Calculated properties

Formula  Space group  Case  experimental value  Theory  Result
RuO2  P42/mnm  -  -  r2SCAN meta-GGA  gravimetric heat capacity (T = 300 K) 0.419 J/g·K; electronic specific heat Cel 0.9 J/(mol K)
Ba2NbO4  I4/mmm  (001) slab, 6.6 Å film  -  PBEsol+DMFT  electronic heat capacity coefficient 13.748 mJ/(mol K²)
Ba2Pt6InSi  C2/m  -  -  r2SCAN meta-GGA  hull distance 61 meV per atom; cohesive energy 5.31 eV/atom; density of states at the Fermi level 0.34 per eV per atom; band value of the electronic specific heat coefficient 8.0 mJ/(mol K²); density ρ 11.71 g/cm^3; energy of formation including the spin-orbit interaction -0.747 eV/atom
PtGaGe  F-43m  -  -  r2SCAN meta-GGA  lowest optical phonon frequency at Γ (imaginary shown as negative) 157.5 cm-1; average linear CTE at 300 K 10.54 ppm/°C; Gruneisen gamma at 300 K 1.847; Cp at 300 K 73.83 J/(mol K); entropy at 298.15 K 114.96 J/(mol K)
Ag  C2221  -  Ag (Fm-3m): standard entropy 42.6 J/(mol K) (298.15 K, evaluated compilation)  a learned potential, harmonic, on a structure that the potential relaxed and DFT didn't  first phononic band gap edge ratio from a machine-learned interatomic potential (upper/lower, 1 when there is no gap) 1; zero-point vibrational energy (ZPVE) from a machine-learning interatomic potential 21.1 meV per atom; vibrational entropy at 298 K by a learned potential 42.2 J/(mol K)
Sr4LaZn5  P4/mmm  -  -  r2SCAN meta-GGA  hull distance 43 meV per atom; cohesive energy 2.04 eV/atom; density of states at the Fermi level 0.67 per eV per atom; band value of the electronic specific heat coefficient 15.8 mJ/(mol K²); density ρ 4.73 g/cm^3
ScPtAl4  Cmcm  -  -  r2SCAN meta-GGA  hull distance 99 meV per atom; cohesive energy 4.72 eV/atom; density of states at the Fermi level 0.29 per eV per atom; band value of the electronic specific heat coefficient 4.08 mJ/(mol K²); density ρ 5.54 g/cm^3; energy of formation including the spin-orbit interaction -0.708 eV/atom
SrCo2GeP  I4mm  -  -  PBEsol+DMFT  electronic heat capacity coefficient 8.025 mJ/(mol K²)
NiRhAu2  P4mm  -  -  r2SCAN meta-GGA  hull distance 66 meV per atom; cohesive energy 4.17 eV/atom; density of states at the Fermi level 0.62 per eV per atom; band value of the electronic specific heat coefficient 5.80 mJ/(mol K²); density ρ 15.4 g/cm^3; energy of formation including the spin-orbit interaction 0.056 eV/atom
YAlSn  I41md  -  -  r2SCAN meta-GGA  hull distance 136 meV per atom; cohesive energy 4.13 eV/atom; density of states at the Fermi level 0.14 per eV per atom; band value of the electronic specific heat coefficient 0.96 mJ/(mol K²); density ρ 5.33 g/cm^3; energy of formation including the spin-orbit interaction -0.476 eV/atom
FeCo3  P-6m2  -  -  PBEsol+DMFT  electronic heat capacity coefficient 48.92 mJ/(mol K²)
ZrIrP  P21/m  -  -  r2SCAN meta-GGA  hull distance 20 meV per atom; cohesive energy 6.64 eV/atom; density of states at the Fermi level 0.28 per eV per atom; band value of the electronic specific heat coefficient 1.98 mJ/(mol K²); density ρ 11.27 g/cm^3; energy of formation including the spin-orbit interaction -1.226 eV/atom
NiPd3Te8  C2/m  -  -  r2SCAN+rVV10  hull distance 4 meV per atom; cohesive energy 3.51 eV/atom; density of states at the Fermi level 0.48 per eV per atom; band value of the electronic specific heat coefficient 13.6 mJ/(mol K²); density ρ 8.06 g/cm^3; energy of formation including the spin-orbit interaction -0.314 eV/atom
Lu5Ge3O  P63/mcm  -  -  r2SCAN meta-GGA  hull distance 0.0 meV per atom; cohesive energy 5.47 eV/atom; density of states at the Fermi level 0.29 per eV per atom; band value of the electronic specific heat coefficient 6.12 mJ/(mol K²); density ρ 10.44 g/cm^3
gamma-Co2SiO4  -  -  Co2SiO4 (olivine, Pnma): heat capacity 133.4 J/(mol K) (single crystal, 298.15 K, adiabatic calorimetry)  r2SCAN+U  constant-volume heat capacity at 50 K 9.8 J/(mol K); constant-volume heat capacity at 100 K 41.3 J/(mol K); constant-volume heat capacity at 200 K 93.8 J/(mol K); constant-volume heat capacity at 298 K 123.2 J/(mol K); constant-volume heat capacity at 600 K 157.5 J/(mol K); constant-volume heat capacity at 1000 K 168.0 J/(mol K)
Pd5SnTe2  I4/mmm  -  -  r2SCAN+rVV10  hull distance 0.0 meV per atom; cohesive energy 4.29 eV/atom; density of states at the Fermi level 0.32 per eV per atom; band value of the electronic specific heat coefficient 6.00 mJ/(mol K²); density ρ 9.51 g/cm^3; energy of formation including the spin-orbit interaction -0.446 eV/atom
TiV2As3  Pmc21  -  -  r2SCAN meta-GGA  hull distance 96 meV per atom; cohesive energy 4.47 eV/atom; density of states at the Fermi level 0.26 per eV per atom; band value of the electronic specific heat coefficient 3.72 mJ/(mol K²); density ρ 6.33 g/cm^3
La3ONSe2  C2/m  -  -  r2SCAN meta-GGA  lattice vibrational entropy at 50 K 28.0 J/(mol K); lattice vibrational entropy at 100 K 83.3 J/(mol K); lattice vibrational entropy at 200 K 170.8 J/(mol K); lattice vibrational entropy at 298 K 231.7 J/(mol K); lattice vibrational entropy at 600 K 347.2 J/(mol K); lattice vibrational entropy at 1000 K 435.4 J/(mol K)
Ni3InSnS2  R-3m  -0.75% biaxial strain in the (0001) plane  -  PBEsol+DMFT  electronic heat capacity coefficient 7.280 mJ/(mol K²)
Li2MgPd2ZnGa2  P-4m2  -  -  r2SCAN meta-GGA  hull distance 7 meV per atom; cohesive energy 3.07 eV/atom; density of states at the Fermi level 0.28 per eV per atom; band value of the electronic specific heat coefficient 5.36 mJ/(mol K²); density ρ 6.55 g/cm^3
Ba2Ag3AuBi4  P-4m2  -  -  r2SCAN+rVV10  hull distance 40 meV per atom; cohesive energy 3.28 eV/atom; density of states at the Fermi level 0.34 per eV per atom; band value of the electronic specific heat coefficient 8.0 mJ/(mol K²); density ρ 9.43 g/cm^3; energy of formation including the spin-orbit interaction -0.463 eV/atom
cubic spinel Zn2GeO4  Fd-3m  -  Zn2GeO4 (R-3): heat capacity 131.86 J/(mol K) (298.15 K)  r2SCAN meta-GGA  constant-volume heat capacity at 50 K 17.5 J/(mol K); constant-volume heat capacity at 100 K 54.6 J/(mol K); constant-volume heat capacity at 200 K 107.1 J/(mol K); constant-volume heat capacity at 298 K 134.4 J/(mol K); constant-volume heat capacity at 600 K 162.4 J/(mol K); constant-volume heat capacity at 1000 K 170.1 J/(mol K)
Y2Co5Zn5  Pmmm  -  -  r2SCAN meta-GGA  hull distance 74 meV per atom; cohesive energy 3.44 eV/atom; density of states at the Fermi level 0.51 per eV per atom; band value of the electronic specific heat coefficient 14.5 mJ/(mol K²); density ρ 7.37 g/cm^3
Ca2NiPt3Al4  P-4m2  -  -  r2SCAN meta-GGA  hull distance 45 meV per atom; cohesive energy 4.98 eV/atom; density of states at the Fermi level 0.49 per eV per atom; band value of the electronic specific heat coefficient 11.7 mJ/(mol K²); density ρ 7.59 g/cm^3; energy of formation including the spin-orbit interaction -0.941 eV/atom